Simulation summary

1. m-HfO2, N_i-Ti_Hf: DFT (r2SCAN) (remark: Ti_Hf–N_i(-3) can rearrange into a lower defect; Ti_Hf–N_i can rearrange into a lower defect) transition level above valence band (-1/-3) 2.77 eV
2. tetragonal Li2SrSiS4 (I-42m), (100) surface plane: DFT (r2SCAN) surface energy 0.50 J/m2
3. tetragonal Cu2MoSe4 (I-42m): DFT-LDA hole mass (harmonic mean over directions) 0.691 m_e
4. Ga4GeSb2Te (I-42m), Ga vacancy: DD-RSH-CAM transition level above valence band (-2/-3) 0.66 eV, transition level below conduction band (-2/-3) 0.26 eV
5. amorphous Al39Hf37Mg24 oxide: r2SCAN+rVV10 (remark: a learned potential made the glass) mean Born charge (Al) 2.85 e, mean Born charge (Hf) 4.66 e, mean Born charge (Mg) 2.10 e, mean Born charge (O) -2.14 e
6. tetragonal Zn2GaSn (I-42d): DFT (r2SCAN) interband ε2 (3 eV) 17, interband ε2 (5 eV) 4.0
7. tetragonal ScMgIr2 (P4/mmm): DFT (r2SCAN) mean Bader charge (Sc) 1.62 e, mean Bader charge (Mg) 1.62 e, mean Bader charge (Ir) -1.62 e
8. 4H-AlN (P63mc): DFT (r2SCAN) mean on site force constant (Al) 353 N/m, mean on site force constant (N) 348 N/m
9. orthorhombic Nd3AlS6 (Cmc2_1): hybrid DFT (HSE06) (remark: 4f levels left out) computed least direct gap 2.96 eV
10. tetragonal UNI (P4/nmm): r2SCAN+rVV10 sizes of spin moments (with spin-orbit coupling, U) 1.49 μB, net spin moment (with spin-orbit coupling) 1.87 μB per formula unit
11. tetragonal MgGa2HfN4 (I-42m): DFT (r2SCAN) density 6.54 g/cm³, energy above competing phases 175 meV/atom, cohesive energy 5.11 eV/atom
12. AgAu5In2 (I4/mmm): hybrid DFT (HSE06) (remark: doubtful: it relaxed to a cell whose proportions differ from the given one's by over 8%) density of states within about 0.2 eV of the Fermi level 0.272 states/eV per atom
13. amorphous Si17Ga6Te77: r2SCAN+D3 (remark: a learned potential made the glass) formation energy 0.000156 eV/atom
14. tetragonal Y4Si2O7S3 (I4_1/amd), electron carriers: r2SCAN+SOC Seebeck coefficient at 900 K (doping 1e+18 per cm³) -655 μV/K, Seebeck coefficient at 900 K (doping 1e+19 per cm³) -456 μV/K, Seebeck coefficient at 900 K (doping 1e+20 per cm³) -258 μV/K
15. corundum (Al2O3), N_O-C_Al: PBE0 (remark: C_Al–N_O(-4) has rearranged away from the named sites; C_Al–N_O(-4) may not be converged; C_Al–N_O(-6) can rearrange into a lower defect; C_Al–N_O(-6) has rearranged away from the named sites; some electrons of C_Al–N_O(-6) may be the host's own; C_Al–N_O(-6) may not be converged; the host may rearrange around C_Al–N_O(-6); the host may rearrange around C_Al–N_O(-4)) transition level above valence band (-4/-6) 8.31 eV
16. α-SrTa2O6: r2SCANh volume 13.1 Å³/atom; vs measured: volume 13.12 Å³/atom (diffraction)